Calculated properties

According to r2SCAN+U, K$_{4}$Ni$_{3}$F$_{10}$ (I4/mmm) has a computed least direct gap of 5.16 eV.

According to HSE06, C$_{8}$H$_{10}$I$_{2}$ (C2/c) has a computed least direct gap of 4.41 eV, a computed band gap with spin-orbit coupling of 4.30 eV and a computed least direct gap with spin-orbit coupling of 4.36 eV.

According to PBE0, HfSiO4 (I41/amd) has a computed least direct gap of 8.39 eV, a computed band gap with spin-orbit coupling of 8.01 eV, a density of 6.94 g/cm³ and an energy above competing phases of -24 meV/atom. As measured, it has a density of 6.97 g/cm³ (zircon type (hafnon), synthetic). As measured, HfSiO4 (amorphous) has a band gap of 6.0 eV.

At the r2SCAN+rVV10 level, HoPSeS3 (P-1) (remark: 4f levels left out) shows a computed least direct gap of 1.92 eV.

According to HSE06, BaCaFe4O7 (Cc) has a computed least direct gap of 2.36 eV.

At the HSE06 level, KAg$_{2}$Cl$_{3}$ (Immm) shows a computed least direct gap of 3.77 eV.

At the HSE06 level, DyZnPO (R-3m) (remark: 4f levels left out) shows a computed least direct gap of 2.03 eV.

At the r2SCAN+U level, FeGaO$_{3}$ (Cm) shows a computed least direct gap of 2.80 eV. Experimentally, FeGaO3 (rhombohedral, R3c) has a band gap of 2.26 eV (film, nanostructure, UV-vis absorption).

According to HSE06, CsNaV$_{2}$O$_{6}$ (C2/c) has a computed least direct gap of 4.54 eV and a computed band gap with spin-orbit coupling of 4.52 eV.

At the HSE06 level, CrO(PO4) (Cc) shows a computed least direct gap of 3.49 eV.

At the r2SCAN level, Rb$_{2}$PbZr$_{3}$O$_{8}$ (R3m) shows a computed least direct gap of 4.18 eV and a computed band gap with spin-orbit coupling of 3.94 eV.

At the r2SCAN level, NaReO4 (I41/a) shows a computed least direct gap of 4.07 eV and a computed band gap with spin-orbit coupling of 4.01 eV.

According to HSE06, OsSn (P2$_{1}$3) has a computed least direct gap of 0.67 eV and a computed band gap with spin-orbit coupling of 0.26 eV.

At the r2SCAN+rVV10 level, RbTlThCl$_{6}$ (P$\bar{3}$1c) shows a computed least direct gap of 4.39 eV and a computed band gap with spin-orbit coupling of 4.21 eV.

According to HSE06, NaLiZn$_{2}$F$_{6}$ (C2/c) has a computed least direct gap of 6.91 eV and a computed band gap with spin-orbit coupling of 6.68 eV.

According to HSE06, Rb$_{3}$FeCl$_{5}$ (I422) has a computed least direct gap of 3.68 eV.

According to HSE06, BaPbGeO$_{4}$ (P2$_{1}$2$_{1}$2$_{1}$) has a computed least direct gap of 4.81 eV, a computed band gap with spin-orbit coupling of 4.42 eV and a computed least direct gap with spin-orbit coupling of 4.44 eV.

According to HSE06, Ge4Te3Se (R3m) has a computed least direct gap of 0.97 eV.

At the HSE06 level, Na$_{2}$BO$_{2}$(OH) (Pnma) shows a computed least direct gap of 5.73 eV and a computed band gap with spin-orbit coupling of 5.73 eV.

According to HSE06, CuMg$_{2}$V$_{2}$O$_{8}$ (P2$_{1}$/c) has a computed least direct gap of 3.67 eV.

At the HSE06 level, Hg$_{2}$SiTe$_{4}$ (I$\bar{4}$2m) shows a computed least direct gap of 1.46 eV, a computed band gap with spin-orbit coupling of 1.16 eV and a computed least direct gap with spin-orbit coupling of 1.16 eV.

According to HSE06, Ac2GaAlO6 (Fm-3m) has a computed least direct gap of 5.57 eV and a computed band gap with spin-orbit coupling of 5.43 eV.

At the GW (G0W0 from HSE06) level, Sc$_{2}$Te$_{3}$ (C2/m) shows a computed least direct gap of 1.91 eV, a quasiparticle weight at valence top of 0.79 and a quasiparticle weight at conduction bottom of 0.76.

At the HSE06 level, VO2(M2) (C2/m) shows a computed least direct gap of 2.16 eV.